At the r2SCAN level, BiAlS2 (space group C2/c) shows a highest phonon frequency of 449 cm-1, a mean phonon frequency of 213 cm-1, a Debye temperature of the mean phonon frequency of 409 K, a widest phonon gap of 0 cm-1, a zero point energy of 39.6 meV/atom and an isochoric specific heat at 298 K of 0.298 J/(g K). At the r2SCAN+U level, Ruddlesden-Popper Sr3Fe2O6 shows a mean electron effective mass of 1.30 m_e. According to r2SCAN, MgNb3S6 (space group P6322) has a width of hyperbolic range of 0.16 eV and a mean interband ε2 from 800 to 2500 nm of 0.18. According to PBE0@PBE, Ca2ZrSnS6(010) (space group P2_1/c) (7.0 Å slab) has a surface ionization energy of 6.87 eV. At the r2SCAN level, Na4Al3Ta(PO4)6 (space group P1) shows a field gradient Vzz (Ta) of 3.65 ×10²¹ V/m², a field gradient's asymmetry (Ta) of 0.65, a quadrupole coupling size (Ta) of 280 MHz and a highest NQR line (Ta) of 57.3 MHz. At the HSE06 level, Rb2GaPu3O12 (space group C2/m) shows a calculated least direct gap of 2.47 eV. When C2H2N4O12 (P21/c) is measured, the volume is 11.43 Å³/atom (173 K, diffraction). According to r2SCAN+rVV10, C2H2N4O12 (space group P2_1/c) has a volume of 10.8 Å³/atom. According to r2SCAN, Zr4AuN2 (space group Cmcm) has a width of hyperbolic range of 0.00 eV and a mean interband ε2 from 800 to 2500 nm of 36.